Calculated properties

formula & symmetry & system & functional & remark & result & measured \\
\hline
GeSi$_2$ & P2/m, no. 10 & phosphorus-on-silicon substitution (next to 2 Ge and 2 Si), 1 in 16 & LDA & - & calculated largest eigenvalue gap in the neighborhood of the Fermi level 0.368 eV; calculated HOMO-LUMO gap 0.000 eV & - \\
SrTa$_4$O$_{11}$ & P6$_3$22, no. 182 & sulfur-on-oxygen substitution (site 2 of 3), 1 in 22 & HSE06 & - & calculated largest eigenvalue gap in the neighborhood of the Fermi level 3.918 eV; calculated HOMO-LUMO gap 3.918 eV & - \\
In$_2$Ga$_3$BAs$_6$ & Pmm2, no. 25 & - & HSE06 & - & calculated largest eigenvalue gap in the neighborhood of the Fermi level 0.748 eV; calculated HOMO-LUMO gap 0.748 eV & - \\
3C-SiC & F-43m & - & r2SCANh & - & calculated largest eigenvalue gap in the neighborhood of the Fermi level 2.285 eV; calculated HOMO-LUMO gap 2.285 eV & band gap 2.39 eV (3C) \\
stannite copper zinc germanium sulfide & - & chlorine-on-sulfur substitution, 5% Cl & HSE06 & doubtful & calculated largest eigenvalue gap in the neighborhood of the Fermi level 0.959 eV & undoped Cu2ZnGeS4 (stannite, I-42m): band gap 2.25 eV (300 K, direct) \\
BaCa$_2$MgSe$_4$ & Cmcm, no. 63 & - & B1WC & - & calculated largest eigenvalue gap in the neighborhood of the Fermi level 2.813 eV; calculated HOMO-LUMO gap 2.813 eV & - \\
yttrium orthovanadate & I4$_1$/amd, no. 141 & iridium-on-yttrium substitution, 1 in 6 & r2SCAN & - & calculated largest eigenvalue gap in the neighborhood of the Fermi level 1.832 eV; calculated HOMO-LUMO gap 1.832 eV & undoped YVO4 (I41/amd): band gap 3.78 eV (optical absorption) \\
indium sulfide & - & bromine-on-sulfur substitution (site 3 of 3) in a sheet, 1 in 12 & HSE12 & - & calculated largest eigenvalue gap in the neighborhood of the Fermi level 2.676 eV; calculated HOMO-LUMO gap 0.000 eV & - \\
CuNbO$_3$ & P$\bar{1}$, no. 2 & - & HSE06 & - & calculated largest eigenvalue gap in the neighborhood of the Fermi level 2.398 eV; calculated HOMO-LUMO gap 2.398 eV & CuNbO3 (phase not stated): band gap 2.0 eV (approximate) \\
LiNbO3-type ZnSnO3 & R3c & Be substituting for Zn, 1 in 8 & HSE06 & - & calculated largest eigenvalue gap in the neighborhood of the Fermi level 3.221 eV; calculated HOMO-LUMO gap 3.221 eV & undoped ZnSnO3 (R3c): band gap 3.4 eV \\
CdCr2SnO6 & R3 & Ga substituting for Cd, 1 in 4 & DSH & doubtful: the moment doesn't fit the electron count, so bands are partly filled on this k-mesh & calculated largest eigenvalue gap in the neighborhood of the Fermi level 3.582 eV; calculated HOMO-LUMO gap 0.000 eV; cell spin magnetic moment 24.75 μB; largest on-site spin moment 3.013 μB & - \\
magnesium iodide & P3m1, no. 156 & tellurium-on-iodine substitution (site 3 of 6), 1 in 24 & r2SCAN+D4 & - & calculated largest eigenvalue gap in the neighborhood of the Fermi level 3.168 eV; calculated HOMO-LUMO gap 0.000 eV & - \\
Te4O9 & R-3 & Cd substituting for Te (6-fold site), 1 in 8 & HSE06+D3(BJ) & doubtful: a missing or small moment may come from starting with too little spin, or none & calculated largest eigenvalue gap in the neighborhood of the Fermi level 2.695 eV; calculated HOMO-LUMO gap 0.000 eV & - \\
LiCrS$_2$ & C2/m, no. 12 & neutral chromium antisite on the lithium site, 32-atom cell & HSE06 & - & calculated largest eigenvalue gap in the neighborhood of the Fermi level 1.084 eV; calculated HOMO-LUMO gap 0.442 eV; cell spin magnetic moment 5 μB; largest on-site spin moment 3.822 μB & - \\
Ta3NbO10 & Cm & - & GW (G0W0 from r2SCAN) & - & calculated largest eigenvalue gap in the neighborhood of the Fermi level 3.194 eV; calculated HOMO-LUMO gap 3.194 eV & - \\
Ga3BN3P & P3m1 & - & HISS & - & calculated largest eigenvalue gap in the neighborhood of the Fermi level 2.041 eV; calculated HOMO-LUMO gap 2.041 eV & - \\
Sn$_2$TiO$_4$ & P4$_2$/mbc, no. 135 & - & AM05 & - & calculated largest eigenvalue gap in the neighborhood of the Fermi level 1.062 eV; calculated HOMO-LUMO gap 1.062 eV & band gap 1.5 eV (powder, surface photovoltage spectroscopy) \\
K3CrO8 & I-42m & - & HSE06 & - & calculated largest eigenvalue gap in the neighborhood of the Fermi level 3.998 eV; calculated HOMO-LUMO gap 3.998 eV; largest on-site spin moment 1.226 μB & - \\
SrCaPI & R3m, no. 160 & - & r2SCAN & - & calculated largest eigenvalue gap in the neighborhood of the Fermi level 1.954 eV; calculated HOMO-LUMO gap 1.954 eV & - \\
half-Heusler ScNiBi & F-43m & - & HSE06 & - & calculated largest eigenvalue gap in the neighborhood of the Fermi level 0.274 eV; calculated HOMO-LUMO gap 0.274 eV & - \\
ordered GaP$_{0.75}$Sb$_{0.25}$ & R3m, no. 160 & - & HSE06 & - & calculated largest eigenvalue gap in the neighborhood of the Fermi level 0.573 eV; calculated HOMO-LUMO gap 0.573 eV & - \\
delafossite YCuO$_2$ & R$\bar{3}$m, no. 166 & cadmium-on-yttrium substitution, 1 in 7 & OFR2 & - & calculated largest eigenvalue gap in the neighborhood of the Fermi level 2.385 eV; calculated HOMO-LUMO gap 0.000 eV & undoped YCuO2 (phase not stated): optical gap 3.5 eV \\
Ge$_2$Si & Pmm2, no. 25 & - & HSE06 & - & calculated largest eigenvalue gap in the neighborhood of the Fermi level 0.857 eV; calculated HOMO-LUMO gap 0.857 eV & - \\
K$_3$LaBr$_6$ & R$\bar{3}$, no. 148 & - & DSH & - & calculated largest eigenvalue gap in the neighborhood of the Fermi level 7.911 eV; calculated HOMO-LUMO gap 7.911 eV & - \\